DFT results

Q: What does PBEsol give for monoclinic Al3 As1 In1 P1 Sb2 (Cm)?
A: The bulk elastic modulus is 61 GPa.

Q: What does SevenNet-0 (machine-learned potential) give for tetragonal Co1 In3 Ni2 (P4/mmm)?
A: The bulk elastic modulus is 133 GPa.

Q: What does r2SCAN give for K3Pb5ThF17 (P1)?
A: The bulk elastic modulus is 42 GPa.

Q: What does r2SCAN+rVV10 give for BaCaRhGa (R3m)?
A: The bulk elastic modulus is 27 GPa.

Q: What does PBEsol give for rhombohedral Ce1 Rb1 Te2 (R-3m)?
A: The bulk elastic modulus is 26 GPa.

Q: What does r2SCAN+U+rVV10 give for MnGa2Br8 (C2/m)?
A: The bulk elastic modulus is 11 GPa.

Q: What does r2SCAN give for monoclinic Li1 Lu1 S3 Sr1 (C2/m)?
A: The bulk elastic modulus is 61 GPa.

Task: estimate the r2SCAN result for orthorhombic Fe1 Mn1 Sn1 (Pnma).
Answer: bulk elastic modulus 63 GPa

Task: estimate the r2SCAN result for rhombohedral Mg3 O6 W1 (R-3).
Answer: bulk elastic modulus 146 GPa

Task: estimate the r2SCAN result for trigonal Ca9 N2 Sn3 (P-3m1).
Answer: bulk elastic modulus 44 GPa

Task: estimate the r2SCAN result for orthorhombic Cl1 O3 Se1 Tb1 (Pnma).
Answer: bulk elastic modulus 43 GPa

Task: estimate the LDA result for tetragonal Al2 Pt2 Ta1 V1 (P-4m2).
Answer: bulk elastic modulus 185 GPa

Task: estimate the r2SCAN result for monoclinic F1 S1 Sr1 (C2/m).
Answer: bulk elastic modulus 51 GPa

Task: estimate the MACE-MPA-0 (machine-learned potential) result for rhombohedral Ba1 Hf1 S3 (R-3).
Answer: bulk elastic modulus 49 GPa

Q: What does EAM (force field) give for rhombohedral Al1 Fe2 Pd2 (R-3m)?
A: The bulk elastic modulus is 136 GPa.

Q: What does r2SCAN+U give for monoclinic F2 Mn1 Ni1 O2 (P2/c)?
A: The bulk elastic modulus is 155 GPa.

Q: What does r2SCAN+rVV10 give for monoclinic Bi1 P1 Sn1 (C2/m)?
A: The bulk elastic modulus is 53 GPa.

In experiments on Au1 Zn1 (Pm-3m), the bulk modulus is 122 GPa (neutron scattering in a pressure cell).
Task: estimate the r2SCAN result for cubic Au1 Zn1 (P213).
Answer: bulk elastic modulus 131 GPa

Task: estimate the r2SCAN result for tetragonal Cu4 Sc3 (I4/mmm).
Answer: bulk elastic modulus 95 GPa

Task: estimate the r2SCAN result for orthorhombic As1 Cu1 Te1 (Pnma).
Answer: bulk elastic modulus 60 GPa

Task: estimate the r2SCAN+rVV10 result for Pb3Bi2Te2Se4 (R-3m).
Answer: bulk elastic modulus 38 GPa

Task: estimate the r2SCAN result for Y3AgIn3Ge2 (P-62m).
Answer: bulk elastic modulus 76 GPa

Task: estimate the PBEsol result for Ba5Sb4Te3 (P-3m1).
Answer: bulk elastic modulus 34 GPa

Task: estimate the r2SCAN result for hexagonal Mg1 Mo1 N2 (P-6m2).
Answer: bulk elastic modulus 262 GPa

Q: What does r2SCAN+U give for triclinic Ba1 Cr1 F8 Sr2 (P-1)?
A: The bulk elastic modulus is 50 GPa.

Q: What does PBEsol give for Ta5VSn6 (C2/m)?
A: The bulk elastic modulus is 130 GPa.

Q: What does r2SCAN give for tetragonal Al1 Ni5 Re1 (P4/mmm)?
A: The bulk elastic modulus is 178 GPa.

Task: estimate the r2SCAN+rVV10 result for tetragonal Cl4 K2 Pd1 (P4/mmm).
Answer: bulk elastic modulus 17 GPa

Q: What does r2SCAN give for orthorhombic Ru2 Si2 Sr1 (Fddd)?
A: The bulk elastic modulus is 119 GPa.

Q: What does r2SCAN give for tetragonal Be1 C1 N2 (I-42d)?
A: The bulk elastic modulus is 113 GPa.

As measured, CsCl (Pm-3m) has a bulk modulus of 18.1 GPa (single crystal, 298 K, from single-crystal elastic constants).
Q: What does PBEsol give for rock-salt CsCl?
A: The bulk elastic modulus is 15 GPa.

Q: What does r2SCAN give for cubic Cu1 Hf1 In1 Pd1 (F-43m)?
A: The bulk elastic modulus is 148 GPa.